Simulation summary

We ran DD-RSH-CAM on F at the Te position in SeTeZn₂ (R3m) and found that its transition level above valence band (+1/-1) is 1.57 eV and its transition level below conduction band (+1/-1) is 0.43 eV.

We ran HSE06 on I at the O position in melt-quenched amorphous O-Ga (40 at.% Ga, balance O) (remark: this method failed its lab check; a learned potential made the glass; only 2 of 6 sites gave a value) and found that its standard deviation over sites of the transition level above valence band (+1/0) is 0.64 eV and its standard deviation over sites of the transition level above valence band (0/-1) is 0.23 eV.

When Na at the Sr position (next to 6 Au and 12 Pd) in Au₅Pd₅Sr₂ (Pmmm) (site fraction 1/4) is calculated with r²SCAN+SOC (remark: doubtful: it includes the strain energy of another functional's geometry), the substitution energy is 2.29 eV.

When Mg₃Y (Pm3̄m) is calculated with PBEsol, the density of states within about 0.2 eV of the Fermi level is 0.903 states/eV per atom, the mean Fermi velocity is 4.461 10⁵ m/s, the Drude plasma energy (mean over directions) is 4.788 eV and the resistivity times mean free path, ρλ (mean over directions) is 11.26 10⁻¹⁶ Ω m².

When CrRh3O6 (R3) is calculated with HSE06, the computed least direct gap is 2.95 eV and the density is 7.42 g/cm³.

We ran rSCAN on Al₂AsTi₆ (P6̄2m) (remark: doubtful: it includes the strain energy of another functional's geometry) and found that its formation energy is -0.53 eV per atom.

When F₅Na₂V (C2/c) is calculated with r²SCAN+U, the energy above hull is 2 meV/atom and the density is 3.01 g/cm³.

When Cd₄Te₅Zn (R3m) is calculated with r²SCAN with spin–orbit coupling (remark: The undoped crystal's own electrons and holes change the coefficient by 10 μV/K or more up to 10¹⁸ per cm³ at 900 K, and the second set's often at heavier doping and lower temperature too. Those values hang on the gap, and on giving electrons and holes the same relaxation time. r2SCAN usually makes a gap too narrow. HSE06 gives these bands a gap of 1.28 eV), the undoped Seebeck coefficient (a, 600 K) is -520 μV/K and the undoped Seebeck coefficient (a, 900 K) is -359 μV/K.

When As on Zn's site in ZnAs2O4 (P21/c) is calculated with r²SCAN+rVV10 with HSE06 band edges (remark: further charges may be stable), the zero phonon line (hole capture at charge 0) is 3.01 eV, the relaxation energy (hole capture at charge 0) is 1.63 eV, the mean phonon energy (hole capture at charge 0) is 39 meV, the lower bound on the Huang Rhys factor (hole capture at charge 0) is 42.2, the classical barrier to nonradiative capture (hole capture at charge 0) is 0.29 eV and the emission peak if radiative (hole capture at charge 0) is 1.38 eV.

We ran LDA on N₂OTaY (P2₁/c) and found that its computed band gap is 1.69 eV. Measurements on N2OTaY (alloy, Pnma) find a band gap of 2.1 eV (diffuse reflectance).

When orthorhombic perovskite bismuth indate (Pna2₁) (biaxially strained by +1% in the (010) plane) is calculated with HSE06, the lowest optical phonon at the zone centre (negative if imaginary) is 27.56 cm⁻¹.

When PtSe2 on MgPSe3 is calculated with HSE06 with r²SCAN's spin-orbit shift, the computed lower sheet's gap is 3.04 eV and the computed upper sheet's gap is 1.74 eV.